Simulation summary

Be2AlF7 in P21 / r2SCAN+rVV10 / ΔHf: -3.65 eV per atom
B₁₆N₁₆Rb₆Te₃ in P312 / r²SCAN / ΔHf: -1.30 eV per atom
lanthanum lutetium oxide (LaLuO₃) in P6₃/mmc / GGA-PBEsol / ΔHf: -3.55 eV per atom
KTiSe2 in R3m / DFT-LDA (remark: doubtful: it includes the strain energy of another functional's geometry) / ΔHf: -1.26 eV per atom
CaK₂O₄Pb in C2/m / r²SCAN / ΔHf: -1.87 eV per atom
Co₃MnS₄ in Pm / r²SCAN / ΔHf: -0.63 eV per atom
AsFeRh₂ in I4/mmm / r²SCAN / ΔHf: -0.20 eV per atom
KPrTe2 in R-3m / r²SCAN / ΔHf: -1.69 eV per atom
ZnTe in Pm-3m / r2SCAN+rVV10 / ΔHf: 0.27 eV per atom; vs experiment: ZnTe (F-43m): formation enthalpy = -120 kJ/mol, or -0.61 eV/atom (298 K, thermochemical tables)
Co₂Fr₅O₇ in Cmm2 / r2SCAN+U / ΔHf: -1.16 eV per atom
Cs2ThPaF11 in Cm, no spin / r²SCAN / ΔHf: -3.93 eV per atom
As₂BaIn₂ in P6₃/mmc / r²SCAN / ΔHf: -0.81 eV per atom
C₂HfSi in R3m / GGA-PBEsol / ΔHf: -0.03 eV per atom
Ag₂O₆TcW in P2₁/c / r2SCAN+U / ΔHf: -1.43 eV per atom
Na₂O₃Ti in C2/m / HSE / ΔHf: -2.49 eV per atom; vs experiment: Na2O3Ti (A): formation enthalpy = -1576.1 kJ/mol (298 K)
AuHfSc in F4̄3m / GGA-PBE / ΔHf: -0.17 eV per atom
Al₃B₁₀Mo₂ in R3̄m / r²SCAN / ΔHf: -0.18 eV per atom
Ag₂BaGeSe₄ in I222 / r²SCAN / ΔHf: -0.85 eV per atom
Cl₂N₂V in Immm / r2SCAN+rVV10 / ΔHf: -1.10 eV per atom
boron nitride (BN) in R3m / GGA-PBE / ΔHf: -1.25 eV per atom; vs experiment: BN (phase not stated): formation enthalpy = -254.4 kJ/mol (298 K)
LaOSe in P2₁/c / r2SCAN+rVV10 / ΔHf: -2.81 eV per atom
GaHf₂Zn in I4/mmm / GGA-PBE / ΔHf: -0.29 eV per atom
PtSSe in P3m1 / r2SCAN+rVV10 / ΔHf: -0.44 eV per atom
In3AlSb4 in P-43m / GGA-PBEsol / ΔHf: -0.08 eV per atom
Li₂S₈Zr₅ in C2/m / r²SCAN / ΔHf: -1.77 eV per atom
Gd₂Pd₁₁Tl₃ in Pmmm / r²SCAN / ΔHf: -0.48 eV per atom
MgCoSb in F-43m / r²SCAN / ΔHf: -0.11 eV per atom
ordered Ba₁.₅Ca₀.₅Si in P2₁/m / GGA-PBE / ΔHf: -0.39 eV per atom
AlCMo₂ in P6̄m2 / DFT-LDA / ΔHf: -0.13 eV per atom
NiAs-type MgSe in P63/mmc / MACE-MPA-0 (machine-learned potential) / ΔHf: -1.24 eV per atom; vs experiment: MgSe (phase not stated): formation enthalpy = -272.9 kJ/mol
Ga₃Ni₂ in P3̄m1 / GGA-PBEsol / ΔHf: -0.46 eV per atom
ClILa₂O₆ in P2₁/c / r²SCAN / ΔHf: -2.18 eV per atom